{"compound": "Pb4Bi2O", "space_group": "#139", "method": "DFT-r2SCAN", "frequency of the lowest Γ-point optical mode (negative values denote imaginary frequencies) [cm⁻¹]": -131.9}
{"compound": "Y6Rh2In", "space_group": "#71", "method": "DFT-r2SCAN", "energy width ΔE of the hyperbolic window [eV]": 0.00, "interband ε2 averaged over 800–2500 nm": 36}
{"compound": "CaSi/BP (110) interface", "method": "DFT-r2SCAN", "energy per unit interface area [J m-2]": 0.956}
{"compound": "Ba2BiAlO6", "space_group": "Fm-3m", "system": "(311) surface", "method": "r²SCAN+rVV10", "surface energy [J m-2]": 1.04}
{"compound": "Zr3Pt3In2Al", "space_group": "#38", "method": "DFT-r2SCAN", "number of 4d electrons per zirconium atom in filled states": 2.9, "DOS-weighted average of E − EF over occupied Zr 4d states [eV]": -2.72, "number of 5d electrons per platinum atom in filled states": 8.9, "DOS-weighted average of E − EF over occupied Pt 5d states [eV]": -4.20, "number of 5s electrons per indium atom in filled states": 1.1, "DOS-weighted average of E − EF over occupied In 5s states [eV]": -6.50}
{"compound": "V2CrB6", "space_group": "#191", "method": "DFT-HSE06", "average DOS within approximately ±0.2 eV of the Fermi level [states/eV per atom]": 0.253, "spin polarization near the Fermi level [%]": -10.05, "maximum local spin moment [Bohr magnetons]": 2.349}
{"compound": "Nb2AuAl", "space_group": "#139", "method": "DFT-r2SCAN", "Nb 4d projected DOS at the Fermi level (states/eV per Nb atom)": 0.94, "Au 5d projected DOS at the Fermi level (states/eV per Au atom)": 0.13, "Al 3p projected DOS at the Fermi level (states/eV per Al atom)": 0.30}
{"compound": "Nb3WIr2Pt6(103) surface", "space_group": "#25", "method": "DFT-r2SCAN", "surface energy [J m-2]": 2.42}
{"compound": "ScAlN2", "space_group": "#26", "method": "DFT-r2SCAN", "centre wavenumber of the strongest Raman band [cm⁻¹]": 581, "area percentage of the strongest Raman peak": 26, "scattering efficiency of the strongest Raman line [×10⁻⁹ per cm per sr]": 120, "sum of the scattering efficiencies of all Raman lines [×10⁻⁹ per cm per sr]": 460, "average high-frequency dielectric constant ε∞": 5.37}
{"compound": "single-layer MoSSe (Se side down)/Zn (10-10)", "method": "r²SCAN+rVV10 with HSE06 band edges", "remark": "this method failed a lab check: a barrier's change between two contacts, against spectra", "n-type Schottky barrier [eV]": 0.817, "p-type Schottky barrier [eV]": 1.13}
{"compound": "Rb(UO2)2(C2O4)2(OH)·2H2O", "space_group": "#11", "method": "r²SCAN+U", "total magnetic moment per atom [μB per atom]": 0.00}
{"compound": "Ba2LaNbO6", "space_group": "#225", "expt.": "Ba2LaNbO6 (C2/m): volume 15.61 Å³/atom (300 K, diffraction)", "method": "DFT-r2SCAN", "atomic volume [Å³ per atom]": 16.4}
{"compound": "ZrRhAl5", "space_group": "P4/mmm", "system": "-0.8% biaxial strain in the (100) plane", "method": "vdW-DF3-opt2", "average DOS within approximately ±0.2 eV of the Fermi level [states/eV per atom]": 0.328, "strain energy [meV atom⁻¹]": 1.895, "mean in-plane normal stress in the tension-positive convention [GPa]": -2.203}
{"compound": "LaY2In", "space_group": "#25", "method": "DFT (LDA)", "ΔEf [eV/atom]": -0.26}
{"compound": "Ni2AuIn", "space_group": "#225", "method": "DFT-r2SCAN", "density of states at the Fermi level [per eV per atom]": 0.55}
{"compound": "CaPd2Ge", "space_group": "#63", "method": "DFT-r2SCAN", "CIE L*": 78, "CIELAB a*": 2, "b* (CIELAB color)": 7, "CIELAB chroma C*": 7}